Calculated properties

At the PBEsol level, w-BN (space group P63mc) (at 4 GPa) shows a lowest ω_opt(Γ) (< 0 if imaginary) of 468.8 cm-1, a direction-averaged CLTE at 300 K of 1.539 ×10⁻⁶ K⁻¹, an α⊥c(300 K) of 1.526 ×10⁻⁶ K⁻¹, an αc at 300 K of 1.564 ×10⁻⁶ K⁻¹, a macroscopic Grüneisen parameter at 300 K of 0.811 and a Cp at 300 K of 16.068 J/(mol K). As measured, BN (wurtzite, P63mc) at ambient pressure has a linear thermal expansion coefficient of 2.7 10⁻⁶/K (296 K), a linear thermal expansion coefficient of 2.3 10⁻⁶/K (in the basal plane, 300 K), a linear thermal expansion coefficient of 2.7 10⁻⁶/K (along c, 300 K) and a heat capacity of 16.63 J/(mol K) (298 K).
According to PBEsol, A7 Sb (at p = 2 GPa) has a lowest ω_opt(Γ) (< 0 if imaginary) of 79.23 cm-1, a direction-averaged CLTE at 300 K of 8.165 ×10⁻⁶ K⁻¹, a macroscopic Grüneisen parameter at 300 K of 0.943, a Cp at 300 K of 24.72 J/(mol K) and an entropy S at T = 298.15 K of 45.10 J/(mol K). When Sb (R-3m) at ambient pressure is measured, the Grüneisen parameter is 0.92 (expansion), the heat capacity is 25 J/(mol K) (mean value from 0 C) and the standard entropy is 45.7 J/(mol K) (298.15 K, evaluated compilation). When Sb (rhombohedral, R-3m) at ambient pressure is measured, the linear thermal expansion coefficient is 11 10⁻⁶/K (298 K).
According to PBEsol, antifluorite Mg2Ge (space group Fm-3m) (at p = 3 GPa) has a lowest ω_opt(Γ) (< 0 if imaginary) of 235.8 cm-1, a direction-averaged CLTE at 300 K of 12.42 ×10⁻⁶ K⁻¹, a macroscopic Grüneisen parameter at 300 K of 1.296, a Cp at 300 K of 69.57 J/(mol K) and an entropy S at T = 298.15 K of 84.51 J/(mol K). In the lab, Mg2Ge (Fm-3m) at ambient pressure shows a linear thermal expansion coefficient of 15 10⁻⁶/K (300 K), a Grüneisen parameter of 1.46 (polycrystal, 295 K, macroscopic value from thermal expansion and calorimetry), a heat capacity of 16.62 cal/(mol K) (298 K) and a standard entropy of 20.67 cal/(mol K) (298 K).
At the PET-OMAD-S (machine-learned potential) level, rhombohedral SnPbS2 (space group R-3m) shows a lowest ω_opt(Γ) (< 0 if imaginary) of 42.58 cm-1, a direction-averaged CLTE at 300 K of 28.71 ×10⁻⁶ K⁻¹, an α⊥c(300 K) of 31.29 ×10⁻⁶ K⁻¹, an αc at 300 K of 23.57 ×10⁻⁶ K⁻¹, a macroscopic Grüneisen parameter at 300 K of 2.870 and a Cp at 300 K of 104.08 J/(mol K).
According to PBEsol, Ti (space group P6/mmm) (at 6 GPa) has a lowest ω_opt(Γ) (< 0 if imaginary) of 140.7 cm-1, a direction-averaged CLTE at 300 K of 6.708 ×10⁻⁶ K⁻¹, an α⊥c(300 K) of 8.671 ×10⁻⁶ K⁻¹, an αc at 300 K of 2.781 ×10⁻⁶ K⁻¹, a macroscopic Grüneisen parameter at 300 K of 1.121 and a Cp at 300 K of 23.84 J/(mol K). In the lab, Ti (P6/mmm) at ambient pressure shows a linear thermal expansion coefficient of 8.36 10⁻⁶/K (polycrystal, 300 K, X-ray diffraction), a linear thermal expansion coefficient of 8.44 10⁻⁶/K (polycrystal, in the basal plane, 300 K, X-ray diffraction) and a linear thermal expansion coefficient of 8.25 10⁻⁶/K (polycrystal, along c, 300 K, X-ray diffraction). In the lab, Ti (P63/mmc) shows a Grüneisen parameter of 1.09 (zero-pressure value). In the lab, Ti (P63/mmc) at ambient pressure shows a heat capacity of 24.8 J/(mol K) (298 K, commercially pure, grade 2).
At the PET-OMAD-S (machine-learned potential) level, antifluorite Be2C shows a lowest ω_opt(Γ) (< 0 if imaginary) of 653.6 cm-1, a direction-averaged CLTE at 300 K of 7.111 ×10⁻⁶ K⁻¹, a macroscopic Grüneisen parameter at 300 K of 1.307, a Cp at 300 K of 38.79 J/(mol K) and an entropy S at T = 298.15 K of 19.278 J/(mol K). As measured, Be2C (Fm-3m) has a linear thermal expansion coefficient of 10.8 10⁻⁶/K (antifluorite, 311 to 1255 K), a heat capacity of 43.3 J/(mol K) (298 K) and a standard entropy of 16.3 J/(mol K) (298 K).
According to PBEsol, cubic Al3Ag (space group Pm-3m) has a lowest ω_opt(Γ) (< 0 if imaginary) of 97.31 cm-1, a direction-averaged CLTE at 300 K of 22.30 ×10⁻⁶ K⁻¹, a macroscopic Grüneisen parameter at 300 K of 2.562, a Cp at 300 K of 99.24 J/(mol K) and an entropy S at T = 298.15 K of 139.16 J/(mol K).
At the PET-OMAD-S (machine-learned potential) level, tetragonal Ni2LaSi2 (space group I4/mmm) shows a lowest ω_opt(Γ) (< 0 if imaginary) of 118.1 cm-1, a direction-averaged CLTE at 300 K of 12.11 ×10⁻⁶ K⁻¹, a macroscopic Grüneisen parameter at 300 K of 1.782, a Cp at 300 K of 116.10 J/(mol K) and an entropy S at T = 298.15 K of 150.70 J/(mol K).
At the PET-OMAD-S (machine-learned potential) level, tetragonal ordered Cd0.5Zn0.5S (space group P-4m2) shows a lowest ω_opt(Γ) (< 0 if imaginary) of 47.07 cm-1, a direction-averaged CLTE at 300 K of 5.555 ×10⁻⁶ K⁻¹, a macroscopic Grüneisen parameter at 300 K of 0.647, a Cp at 300 K of 45.90 J/(mol K) and an entropy S at T = 298.15 K of 65.86 J/(mol K).
According to PBEsol, tetragonal Ni2LaP2 (space group I4/mmm) has a lowest ω_opt(Γ) (< 0 if imaginary) of 100.8 cm-1, a direction-averaged CLTE at 300 K of 13.94 ×10⁻⁶ K⁻¹, a macroscopic Grüneisen parameter at 300 K of 2.238, a Cp at 300 K of 118.75 J/(mol K) and an entropy S at T = 298.15 K of 149.75 J/(mol K).
According to PBEsol, cubic NiP2 (space group Pa-3) (remark: doubtful: differences from other cells or methods may come from unequal k-meshes, smearings or other settings) has a lowest ω_opt(Γ) (< 0 if imaginary) of 159.6 cm-1, a direction-averaged CLTE at 300 K of 6.927 ×10⁻⁶ K⁻¹, a macroscopic Grüneisen parameter at 300 K of 1.313, a Cp at 300 K of 62.55 J/(mol K) and an entropy S at T = 298.15 K of 57.18 J/(mol K). Experimentally, it has a heat capacity of 66.96 J/(mol K) (cubic pyrite type, ceramic, 303.64 K, calorimetry with 4He cooling). Experimentally, NiP2 (C2/c) has a standard entropy of 73.3 J/(mol K) (298 K).
According to PBEsol, hexagonal CaSe (space group P63/mmc) has a lowest ω_opt(Γ) (< 0 if imaginary) of 82.72 cm-1, a direction-averaged CLTE at 300 K of 10.97 ×10⁻⁶ K⁻¹, an α⊥c(300 K) of 9.756 ×10⁻⁶ K⁻¹, an αc at 300 K of 13.40 ×10⁻⁶ K⁻¹, a macroscopic Grüneisen parameter at 300 K of 1.035 and a Cp at 300 K of 48.00 J/(mol K). Experiment gives CaSe (B1, Fm-3m) a heat capacity of 48.1 J/(mol K) (298.15 K).
At the PBEsol level, cubic InAu2Sc (space group Fm-3m) shows a lowest ω_opt(Γ) (< 0 if imaginary) of 72.80 cm-1, a direction-averaged CLTE at 300 K of 14.97 ×10⁻⁶ K⁻¹, a macroscopic Grüneisen parameter at 300 K of 2.484, a Cp at 300 K of 101.36 J/(mol K) and an entropy S at T = 298.15 K of 186.56 J/(mol K).
At the PET-OMAD-S (machine-learned potential) level, hexagonal-diamond Ge (space group P63/mmc) shows a lowest ω_opt(Γ) (< 0 if imaginary) of 59.31 cm-1, a direction-averaged CLTE at 300 K of 12.85 ×10⁻⁶ K⁻¹, an α⊥c(300 K) of 16.43 ×10⁻⁶ K⁻¹, an αc at 300 K of 5.710 ×10⁻⁶ K⁻¹, a macroscopic Grüneisen parameter at 300 K of 1.377 and a Cp at 300 K of 23.57 J/(mol K). Measurements on Ge (Fd-3m) find a linear thermal expansion coefficient of 5.8 10⁻⁶/K (p-type). Measurements on Ge (diamond, Fd-3m) find a linear thermal expansion coefficient of 5.75 10⁻⁶/K, a Grüneisen parameter of 0.77 and a heat capacity of 22.5 J/(mol K) (273 to 373 K).
According to PET-OMAD-S (machine-learned potential), LiIrAl2 (space group Fm-3m) has a lowest ω_opt(Γ) (< 0 if imaginary) of 204.1 cm-1, a direction-averaged CLTE at 300 K of 10.83 ×10⁻⁶ K⁻¹, a macroscopic Grüneisen parameter at 300 K of 1.595, a Cp at 300 K of 87.40 J/(mol K) and an entropy S at T = 298.15 K of 99.32 J/(mol K).
At the LDA level, zircon-type ZrSiO4 shows a lowest ω_opt(Γ) (< 0 if imaginary) of 123.5 cm-1, a direction-averaged CLTE at 300 K of 2.318 ×10⁻⁶ K⁻¹, a macroscopic Grüneisen parameter at 300 K of 0.629, a Cp at 300 K of 99.66 J/(mol K) and an entropy S at T = 298.15 K of 84.24 J/(mol K). Experimentally, it has a linear thermal expansion coefficient of 4 10⁻⁶/K (zircon, ceramic, mean), a Grüneisen parameter of 0.89 (zircon, from thermal expansion, bulk modulus and specific heat, from elastic constants), a heat capacity of 101 J/(mol K) (zircon, 273 K, refractory material) and a standard entropy of 20.2 cal/(mol K) (zircon, 298 K).